DFT results

Al2Hf2O7 (space group C2/m) was studied in MACE-MPA-0 (machine-learned potential), where its volume per atom equals 12.7 Å³ per atom.
Within HISS, CdZnTe2 (space group P-4m2) is found to have a volume per atom of 31.5 Å³ per atom.
Within HSE06, RbNaTiO3 (space group C2/c) is found to have a volume per atom of 15.0 Å³ per atom.
V6Ga2N (space group I4/mmm) was studied in r²SCAN, where its volume per atom equals 12.7 Å³ per atom.
When InAs (F-43m) is measured, the volume is 27.79 Å³/atom (diffraction). Within PET-OMAD-S (machine-learned potential), InAs (space group P42/mnm) is found to have a volume per atom of 29.9 Å³ per atom.
CuAl2VN4 (space group I-42m) was studied in r²SCAN, where its volume per atom equals 10.7 Å³ per atom.
Within HSE06, VPd4Si5 (space group P3m1) is found to have a volume per atom of 15.8 Å³ per atom.
Within r²SCAN, LiAmSe2 (space group R-3m) is found to have a volume per atom of 24.2 Å³ per atom.